| crystal | space group | system | method | remark | result | measured |
|---|---|---|---|---|---|---|
| HgGa4As4Se | R3m | Mn on Ga's site, site 3a at 0 0 0.8, in the growth that favours it most | r2SCAN+rVV10 with HSE06 band edges | - | defect formation energy at the valence band maximum (q = 0) 1.36 eV; defect formation energy at the valence band maximum (q = -1) 1.47 eV | - |
| ZnPdLaSi$_{2}$ | I$\bar{4}$m2, #119 | - | DFT (r2SCAN) | - | L* 74; a* 0.00; color parameter b* -4; chroma C* 4 | - |
| Sc$_{4}$Sr$_{3}$O$_{9}$ | R3, #146 | - | DFT (r2SCAN) | has imaginary modes | lowest phonon frequency ω$_{min}$ (imaginary shown as negative) -16 cm-1; phonon cut-off frequency ν$_{max}$ 732 cm-1 | - |
| suolunite (Ca$_{2}$Si$_{2}$O$_{5}$(OH)$_{2}$·H$_{2}$O) | - | - | DFT (r2SCAN) | - | high-frequency dielectric constant 2.68; ionic part of the relative permittivity 4.84; RI 1.64; birefringence 0.010; below-gap reflectance 0.058; optical polarizability 14.1 Å³ per formula unit | refractive index 1.62 (suolunite, at 589 nm, middle principal value) |
| Ru2TiSi | Fm-3m | at 600 K | DFT (r2SCAN) | - | cubic anharmonic force as a percentage of the harmonic force at classical thermal displacements 14; four-phonon share of heat-carrying phonon scattering in per cent 11; tunnelling contribution as a percentage of thermal conductivity 1 | - |
| Sn$_{2}$Ag$_{2}$Ca | I4/mmm, #139 | - | DFT (r2SCAN) | - | optical reflectivity R at 450 nm 50 %; optical reflectivity R at 550 nm 44 %; optical reflectivity R at 633 nm 42 %; optical reflectivity R at 650 nm 41 % | - |
| ordered GaP$_{0.75}$Sb$_{0.25}$ | Amm2, #38 | bismuth at the antimony position (BiSb), 1 of 4 replaced | DFT (LDA) | doubtful: it includes the strain energy of another functional's geometry | energy of substitution 0.62 eV | - |
| AlNb$_{14}$Ti | P4/mmm, #123 | - | DFT (r2SCAN) | - | mean atoms-in-molecules (AIM) charge on Ti 0.94 e; mean atoms-in-molecules (AIM) charge on Nb -0.04 e; mean atoms-in-molecules (AIM) charge on Al -0.32 e | - |
| ZnMg$_{2}$La | F$\bar{4}$3m, #216 | - | DFT (r2SCAN) | - | La 5d PDOS at E$_{F}$ (states/eV/La atom) 0.90; La 4f PDOS at E$_{F}$ (states/eV/La atom) 0.13; Zn 3d PDOS at E$_{F}$ (states/eV/Zn atom) 0.009 | - |
| NdPt$_{2}$ (110)/CeO$_{2}$ (110) interface | - | - | r2SCAN+rVV10 | - | smallest cross-interface atomic separation 2.23 Å; interface dipole barrier -0.316 eV | - |
| Fe$_{2}$TlLiBr$_{8}$ | C2/m, #12 | - | r2SCAN+U+rVV10 | - | Fe spin moment magnitude (with SOC) 3.88 μ_B | - |
| K6CdTe4 | P63mc | neutral K vacancy (9-fold site), 44-atom cell | DFT (r2SCAN) | - | average outward displacement of the defect's nearest neighbors -0.083 Å; maximum host-atom displacement 0.380 Å | - |
| ZrHf$_{3}$O | Cm, #8 | - | DFT (r2SCAN) | - | density of electronic states at ε$_{F}$ 0.53 per eV per atom | - |
| AlNiTb | P$\bar{6}$2m, #189 | - | DFT (r2SCAN) | - | superconducting gap with the 4f electrons treated as nonmagnetic 0.15 meV; spread in the superconducting gap Δ (no 4f moments) 30 %; London penetration depth λ$_{L}$ without 4f magnetic moments 66 nm; SC coherence length (4f electrons treated as nonmagnetic) 330 nm; electronic specific heat coefficient γ including electron-phonon enhancement 7.8 mJ/(K² mol of formula units); spin-summed Fermi-level DOS 0.73 per eV per atom | - |
| Zn$_{3}$Mg$_{2}$SeS$_{4}$ | I$\bar{4}$m2, #119 | magnesium vacancy (VMg) | r2SCAN with HSE06 band edges | further charges may be stable | (+2/0) CTL above the VBM 0.68 eV; (+2/0) CTL below the CBM 2.85 eV; (-1/-2) CTL above the VBM 2.02 eV; (-1/-2) CTL below the CBM 1.51 eV | - |
| YScSe2 | P-3m1 | (11-20) surface, 9.5 Å film | r2SCAN+SOC | - | mean density of states in a window of roughly ±0.2 eV centred on E$_{F}$ 0.729 states/eV per atom | - |
| Zn$_{3}$Mg$_{3}$Se$_{5}$Te | P3m1, #156 | - | DFT (LDA) | - | cell volume per atom 24.8 Å³ per atom | - |
| HfPtO$_{4}$ | Pnma, #62 | temperature: 300 | Boltzmann equation in r2SCAN | - | orientation-averaged phonon thermal conductivity at 300 K from r²SCAN Boltzmann transport calculations 20.33 W/m·K; κ$_{lat}$ along the lowest-conductivity axis (T = 300 K, r²SCAN) 2.46 W/m·K; κ$_{ph}$ anisotropy (most conductive over least conductive direction) at T = 300 K in r2SCAN 19.2; mode-averaged phonon linewidth normalized by frequency at 300 K with the r2SCAN meta-GGA 0.9 %; fraction of the phonon thermal conductivity carried by interband tunneling at 300 K (r2SCAN BTE) 1.00 % | - |
| σ-IrTa$_{2}$ | - | (301) surface plane | DFT (r2SCAN) | - | electron work function 3.95 eV | - |
| LaYRh2Ga2 | P-3m1 | - | DFT (r2SCAN) | - | unscreened plasma frequency 4.48 eV; RMS Fermi velocity 5.37 ×10⁵ m/s; ρλ 14.1 ×10⁻¹⁶ Ω m²; ħω_p,min 3.13 eV; Drude plasma energy (maximum over directions) 5.02 eV; ρλ product along the best axis 11.8 ×10⁻¹⁶ Ω m² | - |
| AgCrSnS4 | Imma | - | DFT (r2SCAN) | - | number of electrons in occupied 4d states per Ag atom 9.8; occupied Ag 4d band center relative to the valence band maximum -3.11 eV; number of electrons in occupied 3d states per Cr atom 4.6; occupied Cr 3d band center relative to the valence band maximum -2.16 eV; number of electrons in occupied 5s states per Sn atom 1.2; occupied Sn 5s band center relative to the valence band maximum -8.01 eV | - |
| ordered Sn$_{0.5}$Si$_{0.5}$F$_{3}$ | R$\bar{3}$m, #166 | - | r2SCAN+rVV10 | - | calculated density 4.65 g/cm^3; formation energy ΔE$_{cp}$ relative to the most competing phases 21 meV/atom; cohesion energy 4.74 eV per atom | - |
| B$_{6}$P$_{3}$BiSb$_{2}$ | P3m1, #156 | - | GAM | - | cell volume per atom 15.1 Å³ per atom | - |
| Al$_{4}$EuBaO$_{8}$ | P$\bar{3}$1m, #162 | - | DFT (r2SCAN) | - | calculated minimum vertical gap between the valence and conduction bands 0.15 eV | - |
| Sc2Pt4GaAl | P4/mmm | - | DFT (r2SCAN) | - | N(E$_{F}$) including spin-orbit coupling 0.43 per eV per atom | - |
| K2PdBrCl3 | Amm2 | - | r2SCAN+rVV10 | - | E above hull 1 meV/atom; cohesion energy 3.25 eV per atom; calculated density 3.03 g/cm^3 | - |
| MgZn5O6 | P-3m1 | at 12 GPa | DFT (r2SCAN) | - | lowest ω$_{opt}$(Γ) (< 0 if imaginary) 78.31 cm-1; mean high-frequency relative permittivity 4.271; direction-averaged n(0) 2.067; birefringence n$_{∥}$ − n$_{⊥}$ relative to the optic axis -0.018 | - |
| IrCsF$_{6}$ | R$\bar{3}$, #148 | - | DFT (r2SCAN) | - | electron density-of-states effective mass 47 m0; conduction band effective density of states N$_{c}$ at 300 K 8e+21 cm^-3; energy separation to the next conduction band of the same spin 0.00 eV; m*$_{DOS}$,h 37 m0; VB effective density of states at 300 K 5.6e+21 cm^-3; splitting between the top valence band and the next same-spin band 0.52 eV | - |
| Al$_{3}$Au$_{2}$Sr | P6/mmm, #191 | - | DFT (r2SCAN) | - | ρ$_{0λ}$ along c 13.59 10⁻¹⁶ Ω m² | - |
| Ta$_{3}$S$_{2}$ | Aem2, #39 | 300 K | DFT (r2SCAN) | - | median group velocity v$_{g}$ of the heat carriers in the direction of maximum thermal conductivity 1.7 km/s; median phonon scattering time for heat-carrying modes in the direction of best heat conduction 34 ps | - |
| Pd$_{9}$Ti$_{2}$Y | P4/mmm, #123 | - | DFT (r2SCAN) | metallic, and in good metals electrons carry most of the heat | bulk-to-shear modulus ratio 2.12; longitudinal sound velocity v$_{L}$ 5.26 km/s; S-wave velocity V$_{S}$ 2.83 km/s; mean acoustic wave velocity 3.16 km/s; θ$_{Debye}$ 377 K; minimum phonon thermal conductivity 0.98 W/m·K | - |
| Sr$_{3}$SO$_{4}$F$_{4}$ | Pmma, #51 | - | a hybrid's calculation of manganese's light (HSE06 ΔSCF on r2SCAN+U's structure, scaled to measurement) | - | E$_{em}$(Mn²⁺) 2.02 eV | - |